First-principles data

Crystal	Symmetry	Case	Theory	Result	expt.
magnesium manganese tin oxide Mg2MnSnO6	No. 146	at 300 K	r²SCAN+U	50% quantile of the κL-weighted phonon frequency distribution for a 100 nm grain size 110 cm-1; 90% quantile of the κL-weighted phonon frequency distribution for a 100 nm grain size 305 cm-1	-
Bi2Te3-type diindium tritelluride	-	-	rVV10	atomic volume 32.2 A^3/atom	In2Te3 (F-43m): volume = 35.18 Å³/atom (diffraction)
CHfTeZr	No. 160	-	DFT (r2SCAN)	N(EF) including spin-orbit coupling 0.16 per eV per atom	-
barium platinum germanide BaPtGe2	No. 63	-	DFT (r2SCAN)	ωp 4.11 eV; rms Fermi velocity ⟨v_F²⟩^(1/2) 5.39 ×10⁵ m/s; ρ0λ product 16.7 ×10⁻¹⁶ Ω m²; ωp,min 2.21 eV; ωp,max 5.23 eV; resistivity scaling figure of merit ρλ for the best axis 10.4 ×10⁻¹⁶ Ω m²	-